First-principles data

Compound; Space group; Case; Method; Remark; Result; observed
Ca2 O4 Si1; C2/c, No. 15; -; rigid-ion Morse (force field); doubtful: it relaxed to a cell whose proportions differ from the given one's by over 8%; cell volume per atom 13.3 Å^3/atom; Ca2 O4 Si1 (P21/c): volume 12.33 Å³/atom (diffraction)
Ba2 O8 Si3; C2/m, No. 12; -; HSE06; -; cell volume per atom 13.6 Å^3/atom; Ba2 O8 Si3 (P21): volume 15.67 Å³/atom (diffraction)
ZrVGa; Pnma; -; r2SCAN; -; "main component Vzz of the EFG tensor at Zr 2.63 ×10²¹ V/m²; EFG asymmetry parameter η at the Zr site 0.24; absolute value of eQV_zz/h at the zirconium nucleus 11.2 MHz; highest Zr NQR frequency 3.32 MHz; main component Vzz of the EFG tensor at V 2.22 ×10²¹ V/m²; EFG asymmetry parameter η at the V site 0.21"; -
As1 Ba2 Rh6 Sn1; R-3, No. 148; -; r2SCAN; -; "rigidity modulus 31.6 GPa; tensile modulus 86.6 GPa; ν 0.37; calculated density 8.57 g/cm³; hydrostatic bulk modulus 113 GPa; universal elastic anisotropy index 1.5"; -
MgCo; P4/nmm; -; r2SCAN; -; enthalpy of formation 0.08 eV per atom; -
Po2 Sb2 Se1; R-3m, No. 166; -; r2SCAN+rVV10; -; "Re εr at 633 nm wavelength -1.3; imaginary part of the dielectric function at 633 nm 63"; -
Ba1 Cl1 N3; P21/m, No. 11; -; r2SCAN; -; "absolute value of eQV_zz/h at the chlorine nucleus 1.95 MHz; highest Cl NQR frequency 1.10 MHz"; -
Sr2Pd2Sb; Immm; -; r2SCAN; -; cell volume per atom 25.2 Å^3/atom; -
antifluorite K2Te; -; -; r2SCAN+rVV10; -; "rigidity modulus 7.0 GPa; tensile modulus 18.1 GPa; ν 0.30; calculated density 2.55 g/cm³; hydrostatic bulk modulus 15.1 GPa; universal elastic anisotropy index 0.01"; density 2.51 g/cm³ (fluorite, X-ray)
Ca2 O4 Sn1; Pbam, No. 55; hole-type charge carriers; r2SCAN + spin-orbit coupling; -; "Seebeck coefficient S at T = 300 K and doping concentration 1e+18 cm⁻³ 776 uV/K; Seebeck coefficient S at T = 300 K and doping concentration 1e+19 cm⁻³ 578 uV/K; Seebeck coefficient S at T = 300 K and doping concentration 1e+20 cm⁻³ 381 uV/K; Seebeck coefficient S at T = 300 K and doping concentration 1e+21 cm⁻³ 194 uV/K"; -
AgBe4VO7; P63mc; -; r2SCAN; -; net spin moment 0.00 μB per atom; -
BaCaZnSb2; Cmc21; -; r2SCAN+rVV10 and r2SCAN; -; mean LO phonon frequency ωLO 19 meV; -
Cd1 O6 Sb2; P-31m, No. 162; -; r2SCAN; -; "phonon contribution to the Helmholtz free energy (T = 50 K) 71 meV per atom; phonon contribution to the Helmholtz free energy (T = 100 K) 69 meV per atom; phonon contribution to the Helmholtz free energy (T = 200 K) 60 meV per atom; phonon contribution to the Helmholtz free energy (T = 298 K) 44 meV per atom; phonon contribution to the Helmholtz free energy (T = 600 K) -40 meV per atom; phonon contribution to the Helmholtz free energy (T = 1000 K) -206 meV per atom"; -
InAs (001) with a K overlayer; -; -; r2SCAN; -; interfacial energy σ -0.41 J m-2; -
Cs1 K1 Na1 P1; P-3m1, No. 164; -; r2SCAN+D3(BJ); -; effective mass of electrons 0.20 m₀; -
3C-SiC; -; H–vacancy defect pair (H_i–V_C); r2SCAN; -; "binding energy of the complex for V_C²⁺ + H_i⁻ → (V_C–H_i)⁺ (positive = bound) 2.43 eV; binding energy of the complex for V_C⁺ + H_i⁻ → (V_C–H_i)⁰ (positive = bound) 2.11 eV"; -
Pt1 Si2 Zr1; Cmcm, No. 63; -; r2SCAN; -; "mean atoms-in-molecules (AIM) charge on Zr 1.58 e; mean atoms-in-molecules (AIM) charge on Pt -2.39 e; mean atoms-in-molecules (AIM) charge on Si 0.40 e"; -
Sc5MgRu6; Immm; -; r2SCAN; -; "Sc 3d projected DOS at the Fermi level (states/eV per Sc atom) 0.36; Ru 4d projected DOS at the Fermi level (states/eV per Ru atom) 1.34"; -
Al2 C1 O1; I-42d, No. 122; -; r2SCAN shifted to the HSE06 gap; -; "n(E ⊥ c) at 589 nm 2.31; refractive index for 589 nm light polarised parallel to the c-axis 2.27"; Al2 C1 O1 (hexagonal, P63mc): refractive index 2.11 (at 589 nm, in the basal plane), refractive index 2.16 (at 589 nm, along c)
Ir1 La4 Te3; Cmmm, No. 65; -; r2SCAN+rVV10; -; "Re εr at 633 nm wavelength 7.9; imaginary part of the dielectric function at 633 nm 3.9"; -
Mg1 O6 Ru1 Sb1; P42nm, No. 102; -; r2SCAN; -; "electron density-of-states effective mass 2.2 m₀; NC (300 K) 8e+19 per cm³; ΔE to next CB (same spin) 0.27 eV; effective mass of holes 5.1 m₀; hole DOS mass mdh 9.1 m₀; effective density of states for holes at T = 300 K 6.9e+20 per cm³"; -
B23Fe56Y21 amorphous alloy; -; -; r2SCAN; a learned potential made the glass; "mass density (ρ) 6.039 g/cm³; energy of formation ΔEf 0.000 eV per atom"; -
Cu6 Hf2 Mg1; P6/mmm, No. 191; -; r2SCAN; -; "electronic density of states N(EF) with SO coupling 0.58 per eV per atom; spin-orbit-corrected cohesive energy E_coh 4.18 eV per atom"; -
Ga2 Ti1; Cmmm, No. 65; -; r2SCAN; -; "reflectance (λ = 450 nm) 50 %; reflectance (λ = 550 nm) 54 %; reflectance (λ = 633 nm) 53 %; reflectance (λ = 650 nm) 52 %"; -